First-principles data

Task: estimate the r2SCAN meta-GGA result for Ca2Ni2Si (space group Fdd2).
Answer: volume per atom 18.6 Å^3/atom

Task: estimate the r2SCAN+rVV10 result for C9H13NO3S2 (space group Pmn21).
Answer: hole effective mass along a 8.5 m0, hole effective mass along the c axis 12 m0 and mh* along b 26 m0

Task: estimate the r2SCAN meta-GGA result for BiCu2O4 (space group I41/a).
Answer: formation enthalpy -0.94 eV/atom

Task: estimate the MS-PBEl result for BaSb2 (space group P21/m) (remark: doubtful: it includes the strain energy of another functional's geometry).
Answer: formation enthalpy -0.76 eV/atom

Task: estimate the HSE06 hybrid DFT result for Cs2LaCeSe4 (space group P-3m1).
Answer: theoretical Eg (direct) 2.97 eV

Task: estimate the HSE06 hybrid DFT result for nickel(II) molybdate (NiMoO4) (space group Cmcm) (spins up-up-down-down).
Answer: highest spin magnetic moment among all atomic sites 1.709 μB and relative energy E_rel (ferromagnetic start = 0) -4.618 meV per Ni atom
Experimentally, NiMoO4 (C2/m) has an ordered moment of 1.45 μB (for Ni, 1.5 K, neutron powder diffraction).

Q: What does r2SCAN+rVV10 with HSE06 band edges give for magnesium germanide (110) grown on copper aluminum disulfide (110), coincidence cell 2?
A: The Ev(film) - Ev(substrate) is 1.09 eV and the Ec(film) - Ec(substrate) is -1.63 eV.

Task: estimate the r2SCAN+rVV10 result for MgCl2·H2O (space group Pnma).
Answer: ω_max 3668 cm^-1, highest zone-center longitudinal optical phonon frequency 3668 cm^-1, ⟨ωph⟩ 704 cm^-1, TD derived from the average phonon frequency 1351 K, largest phonon band gap 1929 cm^-1 and E_ZPE 131.0 meV/atom

Task: estimate the r2SCAN+rVV10 result for La2OSe2 (space group Cmc21).
Answer: formation enthalpy -2.85 eV/atom

Task: estimate the r2SCAN meta-GGA result for Zr4RhPd (space group Cmmm).
Answer: plasma energy 4.15 eV, square root of the mean-square Fermi velocity 4.51 ×10⁵ m/s, ρ0 × λ 13.9 ×10⁻¹⁶ Ω m², minimum plasma frequency 4.01 eV, ωp,max 4.24 eV and ρλ along the most favorable axis 12.6 ×10⁻¹⁶ Ω m²

Q: What does r2SCAN meta-GGA give for ZrCuZn2 (space group Cmcm)?
A: The electron occupation of the 4d subshell per zirconium atom is 3.5, the centre of gravity of the occupied Zr 4d states with respect to the Fermi energy is -1.85 eV, the electron occupation of the 3d subshell per copper atom is 9.7, the centre of gravity of the occupied Cu 3d states with respect to the Fermi energy is -3.36 eV, the electron occupation of the 3d subshell per zinc atom is 9.9 and the centre of gravity of the occupied Zn 3d states with respect to the Fermi energy is -7.30 eV.

Q: What does r2SCAN+rVV10 give for langasite-type La3Ga5SnO14?
A: The theoretical width of the largest electronic gap close to EF is 4.103 eV and the theoretical E_gap (HOMO-LUMO) is 4.103 eV.
Measurements on it find a band gap of 4.6 eV (UV-vis absorption edge).

Task: estimate the r2SCAN meta-GGA result for Nd3InS6 (space group Pnnm).
Answer: static relative permittivity 23.1

Q: What does DFT (PBEsol) give for sodium metaborate (NaBO2) (space group Cmc21)?
A: The lowest Γ-point phonon frequency excluding acoustic modes (imaginary reported as negative) is 58.41 cm^-1.

Task: estimate the HSE06 hybrid DFT result for cementite-type Cr3C.
Answer: formation enthalpy 0.71 eV/atom

Task: estimate the LAK result for NbC (space group Immm) (on the lattice of NbB).
Answer: theoretical bandgap 0.00 eV
Experiment gives unstrained NbC (Fm-3m) a band gap of 0 eV (a metal, no gap).

Q: What does r2SCAN meta-GGA give for BaSm2ZnO5 (space group Pnma) (remark: 4f levels left out)?
A: The distance to the convex hull is 0.0 meV/atom and the crystal density is 7.38 g/cm3.

Task: estimate the r2SCAN meta-GGA result for Pd13Al2 (space group P-1).
Answer: Pd–Al nearest-neighbor distance 2.64 Å and smallest palladium–palladium separation d_min 2.67 Å

Q: What does r2SCAN+U give for strontium nickel tungstate (Sr2NiWO6) (space group I4/m)?
A: The ω_max is 853 cm^-1, the ⟨ωph⟩ is 322 cm^-1, the TD derived from the average phonon frequency is 619 K, the largest phonon band gap is 101 cm^-1, the E_ZPE is 60.0 meV/atom and the specific heat capacity at constant volume cV (T = 298 K) is 0.386 J g⁻¹ K⁻¹.

Task: estimate the r2SCAN+SOC result for p-type carriers in Ca2BiVO6 (space group Cmc21).
Answer: thermopower S with 1e+18 carriers/cm³ at 600 K 754 μV/K, thermopower S with 1e+19 carriers/cm³ at 600 K 555 μV/K, thermopower S with 1e+20 carriers/cm³ at 600 K 356 μV/K and thermopower S with 1e+21 carriers/cm³ at 600 K 155 μV/K

Q: What does r2SCAN meta-GGA give for CaYMgGa (space group F-43m)?
A: The calcium 3d density of states at the Fermi energy per eV per calcium atom is 0.45, the yttrium 4d density of states at the Fermi energy per eV per yttrium atom is 0.75, the gallium 4s density of states at the Fermi energy per eV per gallium atom is 0.036 and the gallium 4p density of states at the Fermi energy per eV per gallium atom is 0.092.

Q: What does r2SCAN+rVV10 give for the (01-1) surface plane of (BF3)(PF3) (space group P1)?
A: The specific surface energy is 0.10 J m-2.

Task: estimate the HSE06 with r2SCAN's spin-orbit shift result for the magnesium bromide/tin selenide vdW heterojunction.
Answer: theoretical band gap Eg of the bottom layer 1.51 eV and theoretical band gap Eg of the top layer 5.90 eV

Task: estimate the r2SCAN meta-GGA result for BaC2O2N2 (space group R-3c).
Answer: electronic dielectric constant 3.04, ionic part of the relative permittivity 4.93, refractive index 1.74, linear birefringence 0.297, reflectance R (hν < Eg) 0.073 and high-frequency polarizability α∞ 9.53 Å³ per formula unit